| compound | space group | method | result | experiment |
|---|---|---|---|---|
| ZnSiTe3 | #12 | vdW-DF3-opt2 | magnetization M 0.00 μB/atom | - |
| Li3MnSb2 | #137 | r2SCAN | magnetization M 0.67 μB/atom | - |
| Hf2CP | #160 | PBEsol | ρλ perpendicular to the c-axis 19.24 10⁻¹⁶ Ω m²; ρ0 × λ (∥ c) 13.31 10⁻¹⁶ Ω m² | - |
| Tl2SrCr2O8 | #166 | r2SCAN | density ρ 5.89 g cm⁻³; energy relative to competing phases 2 meV/atom; cohesive energy 4.75 eV atom⁻¹ | - |
| POBr3 | Pnma | r²SCAN+D4 | density ρ 3.39 g cm⁻³; energy relative to competing phases 1 meV/atom | POBr3 (phase not stated): density = 3.428 g/cm³ (90 K) |
| orthorhombic Co2P | - | r2SCAN | V/N 10.6 Å³ per atom | volume = 10.92 Å³/atom (diffraction) |
| VReF6 | R-3 | r²SCAN+U | largest local moment 2.21 Bohr magnetons; volume magnetization μ0M 0.00 T; energy by which FM order is favored over the best competing order -64.9 meV per magnetic atom | - |
| NaSr2GdTe4 | #139 | HSE06 | enthalpy of formation -1.70 eV atom⁻¹ | - |
| LiAgNb2O6 | #148 | r²SCAN+rVV10 | density ρ 5.41 g cm⁻³; energy relative to competing phases 29 meV/atom; cohesive energy 5.99 eV atom⁻¹ | - |
| LaNi2BP2 | I4/mmm | r2SCAN | enthalpy of formation -0.78 eV atom⁻¹ | - |
| NaPtPb | #129 | r2SCAN | energy relative to competing phases 16 meV/atom; Fermi-level density of states 0.32 per eV per atom | - |
| YRhGe2 | #71 | r2SCAN | enthalpy of formation -0.90 eV atom⁻¹ | - |